The first ionization energy of fluorine (F) is 1681 kJ/mol.

The element neon (Ne) has a first ionization energy of 2081 kJ/mol.